| Compound | Symmetry | Case | Theory | Volume [Å3/atom] | experiment |
|---|---|---|---|---|---|
| Heusler SnVNi$_{2}$ | - | - | RPBE | 14.3 | volume = 13.74 Å³/atom (diffraction) |
| CdCa$_{3}$O$_{4}$ | Cmmm | - | MACE-MPA-0 (machine-learned potential) | 14.0 | - |
| Sr6In2GaSi3 | C2 | - | r2SCAN+SOC | 31.2 | - |
| Ta2Co | I4/mcm | - | EAM (force field) | 15.7 | volume = 15.49 Å³/atom (diffraction) |
| GaYSi$_{2}$ | P4/mmm | - | MACE-MPA-0 (machine-learned potential) | 18.5 | - |
| AlNi$_{12}$P$_{3}$ | P4/mmm | under an applied pressure of 3 GPa | MACE-MPA-0 (machine-learned potential) | 10.7 | - |
| Mg8Cd16Zn7PdO32 | C2/m | - | r2SCANh | 11.2 | - |
| Pb$_{2}$RaBaF$_{8}$ | P4/mmm | - | DFT-PBEsol | 18.6 | - |
| CoU2O6 | P321 | - | r2SCAN+U | 13.5 | - |
| Sc2SnO4 | Pnma | - | B3LYP | 13.2 | - |
| CdRhSr$_{2}$N | P4/mmm | -2% [001] uniaxial strain | DFT-r2SCAN | 22.7 | - |
| ordered AlSb$_{0.5}$As$_{0.5}$ | P4/mmm | - | PET-OMat-S (machine-learned potential) | 21.4 | - |
| Zn$_{5}$In | P4/mmm | - | LAK | 17.4 | - |
| V$_{10}$Si$_{6}$P | P-31m | - | DFT-r2SCAN | 12.9 | - |
| Ni$_{3}$CoSe$_{4}$ | P-43m | ε$_{biax}$ = -1.5% in the (110) plane | DFT-r2SCAN | 18.3 | - |
| NiNb$_{8}$ | I4/mmm | - | DFT-PBEsol | 16.8 | - |
| trigonal K$_{1.5}$Na$_{0.5}$CrO$_{4}$ | - | - | DFT-r2SCAN | 15.6 | volume = 15.97 Å³/atom (diffraction) |
| InPtZr | P6$_{3}$/mmc | - | DFT (LDA) | 18.5 | - |
| TaAgCs$_{2}$Se$_{4}$ | Fddd | - | r2SCAN+rVV10 | 34.5 | - |
| ZrCaTeO$_{6}$ | P312 | - | DFT-r2SCAN | 13.7 | - |
| AcIrZn | P63/mmc | - | DFT-r2SCAN | 23.5 | - |
| Cd2Zn3O5 | Cm | -2.4% uniaxial strain along [100] | DFT-HSE06 | 13.4 | - |
| Zn$_{6}$Te$_{5}$S | Cm | ε$_{biax}$ = +1% in the (001) plane | PET-MAD-S 1.6+D3(BJ) (machine-learned potential) | 26.7 | - |
| BaSr3Mg2Sb4 | Cm | - | MACE-MPA-0 (machine-learned potential) | 35.5 | - |
| Pt$_{2}$VS$_{6}$ | P-3m1 | under an applied pressure of 4 GPa | rev-vdW-DF2 | 16.8 | - |
| Mo$_{6}$BaO$_{12}$ | I4/m | - | DFT-HSE06 | 11.9 | - |
| Ce$_{5}$Na$_{3}$Cl$_{18}$ | P-6 | - | r2SCAN+U | 24.9 | - |
| PtTiS$_{2}$Se$_{2}$ | P-3m1 | ε$_{biax}$ = -2.25% in the (11-20) plane | rVV10 | 20.5 | - |
| AgBa$_{2}$AtO$_{6}$ | R-3 | - | DFT-r2SCAN | 15.7 | - |
| Ti$_{5}$Ta$_{2}$ | C2/m | - | DFT-PBEsol | 16.7 | - |
| AlCu$_{2}$Ag | Ama2 | - | DFT-PBEsol | 13.5 | - |
| La2TaON3 | Immm | - | DFT-r2SCAN | 14.8 | - |